Computed values

Calculations on hexagonal Al₅Mg [P-6m2] with r2SCAN meta-GGA yield an energy above the hull (EAH) of 66 meV/atom, a cohesive energy per atom of 3.22 eV per atom, a total density of states (TDOS) at E_F of 0.34 per eV per atom, an unenhanced Sommerfeld coefficient γ of 4.86 mJ/(mol K²) and a volumetric mass density of 2.61 g/cm3. Calculations on hexagonal La₅Sb₃ [P6₃/mcm] with r2SCAN+rVV10 yield an energy above the hull (EAH) of 12 meV/atom, a cohesive energy per atom of 4.88 eV per atom, a total density of states (TDOS) at E_F of 0.81 per eV per atom, an unenhanced Sommerfeld coefficient γ of 15.28 mJ/(mol K²), a volumetric mass density of 6.73 g/cm3 and a formation energy with SOC of -1.190 eV per atom. As measured, it has a formation enthalpy of -853.7 kJ/mol (300 K, direct-reaction isoperibol calorimetry). Calculations on rhombohedral I₂SeY₂ [R-3m] with r2SCAN+rVV10, harmonic, at constant volume yield a r2SCAN harmonic phonon heat capacity at 298 K of 120.5 J/(mol K). With r2SCAN meta-GGA, we obtain for Tl4V2O7 [P-3m1] a vibrational entropy S_vib at T = 50 K of 107 J/(mol K), a vibrational entropy S_vib at T = 100 K of 208 J/(mol K), a vibrational entropy S_vib at T = 200 K of 350 J/(mol K), a vibrational entropy S_vib at T = 298 K of 450 J/(mol K), a vibrational entropy S_vib at T = 600 K of 650 J/(mol K) and a vibrational entropy S_vib at T = 1000 K of 809 J/(mol K). Calculations on monoclinic CaCO₃ (calcium carbonate) [C2/c] with r2SCAN, harmonic yield an upper-to-lower edge frequency ratio of the lowest phonon band gap (r2SCAN, 1 if no gap) of 1.1, a r2SCAN-calculated energy of zero-point motion of 97.5 meV/atom and a harmonic vibrational entropy at 298 K from r2SCAN of 72.0 J/(mol K). Experimentally, CaCO3 (calcite, R-3c) has a standard entropy of 92.9 J/(mol K). Calculations on orthorhombic Cu₂SSe₂Si [Cmc2₁] with r2SCAN meta-GGA yield a C_v(50 K) of 43.2 J/(mol K), a C_v(100 K) of 86.4 J/(mol K), a C_v(200 K) of 123.6 J/(mol K), a C_v(298 K) of 136.2 J/(mol K), a C_v(600 K) of 145.8 J/(mol K) and a C_v(1000 K) of 148.2 J/(mol K). With r2SCAN meta-GGA, we obtain for orthorhombic GdLiSi₂ [Pnma] an energy above the hull (EAH) of 0.0 meV/atom, a cohesive energy per atom of 4.34 eV per atom, a total density of states (TDOS) at E_F of 0.29 per eV per atom, an unenhanced Sommerfeld coefficient γ of 2.72 mJ/(mol K²) and a volumetric mass density of 4.85 g/cm3. With PBEsol+DMFT, we obtain for orthorhombic Nb₂Sn [Fmmm] a γ of 3.855 mJ/(mol K²).